Calculated properties

We ran r2SCAN + SOC on trigonal CaMg$_2$SbAs (space group P3m1) (remark: The undoped crystal's own electrons and holes change the coefficient by 10 μV/K or more up to 10¹⁸ per cm³ at 900 K, and the second set's often at heavier doping and lower temperature too. Those values hang on the gap, and on giving electrons and holes the same relaxation time. r2SCAN usually makes a gap too narrow. HSE06 gives these bands a gap of 1.36 eV) and found that its electrical conductivity per relaxation time σ/τ of the undoped material at 600 K is 7.9e-05 ×10¹⁸ per Ω m s and its electrical conductivity per relaxation time σ/τ of the undoped material at 900 K is 0.0071 ×10¹⁸ per Ω m s.
We ran r2SCAN+rVV10 on triclinic LiSc(IO$_3$)$_4$ (space group P-1) and found that its energy above hull (E$_{hull}$) is 3 meV atom⁻¹, its energy of cohesion is 3.60 eV per atom, its calculated density is 4.74 g/cm³ and its ΔE$_f$ with SOC is -1.044 eV per atom.
When Fe2Ir2Pd3 (space group R3m) is calculated with MACE-MPA-0 (machine-learned potential), the G$_{Hill}$ is 86.41 GPa, the E$_{VRH}$ is 226.7 GPa, the elastic stiffness c11 is 351.0 GPa, the elastic stiffness c12 is 145.9 GPa, the elastic stiffness c13 is 115.1 GPa and the elastic stiffness c33 is 354.1 GPa.
We ran r2SCAN+rVV10 on zinc orthostannate (001) (Imma) [spinel (100)] on a cadmium tin arsenide (100) (I-42d) substrate, coincidence cell 2 and found that its W$_{sep}$ is 0.599 J/m², its minimum distance across the interface d$_{min}$ is 1.86 Å and its dipole-induced potential shift at the interface is -0.561 eV.
When rhombohedral Cd$_3$Hg$_2$SeTe$_4$ (space group R3m) (-2.4% (10-10) biaxial strain, out-of-plane dimension fixed) is calculated with SevenNet-0 (machine-learned potential) (remark: without LO-TO splitting), the highest-frequency Γ mode without LO–TO splitting is 156 1/cm.
When Zr8MgAl (space group P4/m) is calculated with PET-OMat-S (machine-learned potential), the lowest Γ-point phonon frequency excluding acoustic modes (imaginary reported as negative) is 79.27 1/cm.
We ran DFT-PBEsol on rhombohedral Mg$_3$IrO$_6$ (space group R-3) (+2% (0001) biaxial strain) and found that its real part of the complex refractive index at 589 nm is 1.516 and its real part of the complex refractive index at 193 nm is 1.861.
We ran r2SCAN+rVV10 shifted to the HSE06 gap on monoclinic CsRbMgBr$_4$ (space group P2$_1$/m) and found that its direct optical absorption onset E$_{onset}$ at 1 μm⁻¹ is 5.67 eV, its calculated energy difference ΔE (absorption onset minus band gap) is 0.32 eV, its direct optical absorption onset E$_{onset}$ at 10 μm⁻¹ is 6.53 eV, its absorption coefficient at 589 nm from direct transitions is 0.00 per μm and its η$_{max}$ of an ideal 0.5 μm thick solar cell (direct transitions only) is 0.0 %.
We ran r2SCAN+U+rVV10 shifted to the HSE06 gap on triclinic In$_2$CrSnBr$_6$ (space group P-1) and found that its calculated energy difference ΔE (absorption onset minus band gap) is 0.19 eV, its direct optical absorption onset E$_{onset}$ at 10 μm⁻¹ is 3.71 eV, its absorption coefficient at 589 nm from direct transitions is 0.00 per μm and its η$_{max}$ of an ideal 0.5 μm thick solar cell (direct transitions only) is 5.8 %.
When Y2ScZrO (space group P4/mmm) is calculated with DFT-r2SCAN, the DOS at E$_F$ is 0.68 per eV per atom.
When Cr2FeGaN (space group P4/mmm) is calculated with DFT-r2SCAN, the E$_f$ is -0.17 eV per atom.
When orthorhombic Sc$_2$AuZn$_3$ (space group Fmmm) is calculated with DFT-r2SCAN, the stiffness coefficient c$_{11}$ is 125 GPa, the stiffness coefficient c$_{12}$ is 52.9 GPa, the stiffness coefficient c$_{13}$ is 54.8 GPa, the stiffness coefficient c$_{22}$ is 207 GPa, the stiffness coefficient c$_{23}$ is 73.2 GPa and the stiffness coefficient c$_{33}$ is 205 GPa.
We ran DFT-r2SCAN on monoclinic Hf$_2$TeSe$_3$ (space group Pm) and found that its calculated direct band gap is 0.47 eV.
When monoclinic V$_6$BC$_3$ (space group P2$_1$/m) is calculated with DFT-r2SCAN, the E$_f$ is -0.61 eV per atom.
We ran DFT-r2SCAN on orthorhombic CaLa$_2$Sn$_5$ (space group Cmcm) and found that its average imaginary part of the interband relative permittivity (800–2500 nm) is 37.
We ran r2SCAN + SOC on Be2SnSiP4 (space group I-4) and found that its a-axis electrical conductivity per relaxation time σ/τ of the undoped material at 600 K is 6.3e-05 ×10¹⁸ per Ω m s, its a-axis electrical conductivity per relaxation time σ/τ of the undoped material at 900 K is 0.0055 ×10¹⁸ per Ω m s, its undoped electrical conductivity over relaxation time along the c axis at 600 K is 3.8e-05 ×10¹⁸ per Ω m s and its undoped electrical conductivity over relaxation time along the c axis at 900 K is 0.0033 ×10¹⁸ per Ω m s.
We ran DFT-r2SCAN on tetragonal RaLa$_2$PtO$_5$ (space group P4/mbm) and found that its ΔE(VB1–VB2) is 0.11 eV.
When hexagonal K$_3$ZrIr$_2$O$_9$ (space group P6$_3$/mmc) is calculated with DFT-r2SCAN (remark: may be too low, without LO-TO splitting), the frequency of the highest phonon mode is 861 1/cm.
We ran DFT-r2SCAN on hexagonal Ca$_2$Ir$_7$Al$_{12}$ (space group P-6) and found that its intensity reflection coefficient at 450 nm is 42 %, its intensity reflection coefficient at 550 nm is 49 %, its intensity reflection coefficient at 633 nm is 52 % and its intensity reflection coefficient at 650 nm is 52 %.
We ran DFT-r2SCAN on orthorhombic HfTi$_3$Ru$_4$ (space group Pmmm) and found that its intensity reflection coefficient at 450 nm is 59 %, its intensity reflection coefficient at 550 nm is 58 %, its intensity reflection coefficient at 633 nm is 58 % and its intensity reflection coefficient at 650 nm is 58 %.
When RaCl4 (space group C2/m) is calculated with r2SCAN+rVV10, the DOS effective mass m$_d$* of the conduction band is 10 m_0, the electron effective density of states (Nc) at 300 K is 8.3e+20 cm^-3, the energy offset of the second conduction band from the first is 3.16 eV, the hole mass is 1.9 m_0, the hole DOS mass m$_{dh}$ is 6.2 m_0 and the hole effective density of states (Nv) at 300 K is 3.9e+20 cm^-3.
When monoclinic RuO(SO$_4$) (space group C2/c) is calculated with DFT-r2SCAN, the effective hole mass along a direction tilted 2° from the c axis is 0.22 m_0, the m$_h$* (2° from a*) is 12 m_0 and the hole mass along the b-axis is 16 m_0.
When the N$_\text{O}$ defect in orthorhombic AgMgVO$_4$ (space group Pnma) (Wyckoff 8d, x = 0.11, y = 0.55, z = 0.68) is calculated with DD-RSH-CAM, the (+1/0) thermodynamic transition level above the valence band edge is 1.37 eV, the (+1/0) thermodynamic transition level below the conduction band edge is 3.87 eV, the (0/−1) thermodynamic transition level above the valence band edge is 1.98 eV and the (0/−1) thermodynamic transition level below the conduction band edge is 3.26 eV.
We ran DFT-HSE06 on the neutral Ga$_\text{Sb}$ defect (site 3 of 3) in triclinic Ga$_6$AlAs$_4$Sb$_3$ (space group P1) (supercell of 28 atoms) and found that its calculated largest energy gap near the Fermi level is 0.500 eV and its calculated energy gap between occupied and unoccupied states is 0.000 eV.
When Sn5C4Si3 (space group P3m1) is calculated with DFT-PBEsol, the density of states within about 0.4 eV of the Fermi energy is 0.289 states/eV per atom.
When amorphous Si$_{0.71}$Ca$_{0.29}$O$_x$N$_y$ (N/(N+O) = 0.66) is calculated with r2SCAN+rVV10 (remark: a learned potential made the glass), the mass density (ρ) is 2.92 g/cm³.
When the (20-1) monoclinic Tm$_2$Mo$_2$C$_3$ surface (space group C2/m) (top layer half a layer of C, then Tm) is calculated with DFT-r2SCAN, the WF is 2.94 eV.
We ran MACE-MPA-0 (machine-learned potential) on orthorhombic Mn$_2$B (space group Fddd) (-1.5% (100) biaxial strain) and found that its V/N is 8.7 Å3/atom. As measured, unstrained Mn2B (I4/mcm) has a volume of 9.29 Å³/atom (diffraction).
When trigonal ScHf$_2$N$_3$ (space group P-3m1) is calculated with SOGGA (remark: doubtful: it includes the strain energy of another functional's geometry), the E$_f$ is -2.06 eV per atom.
We ran r2SCAN+rVV10 on rhombohedral Cs$_6$UO$_6$ (space group R-3) and found that its V/N is 24.2 Å3/atom.
We ran r2SCAN with HSE06 band edges on LaTc on amorphous SiO2 (remark: a learned potential made the glass; doubtful) and found that its hole injection barrier is 6.22 eV.
We ran DFT-r2SCAN on Ru3GaGe2 (space group P4/mmm) and found that its bulk modulus is 231 GPa.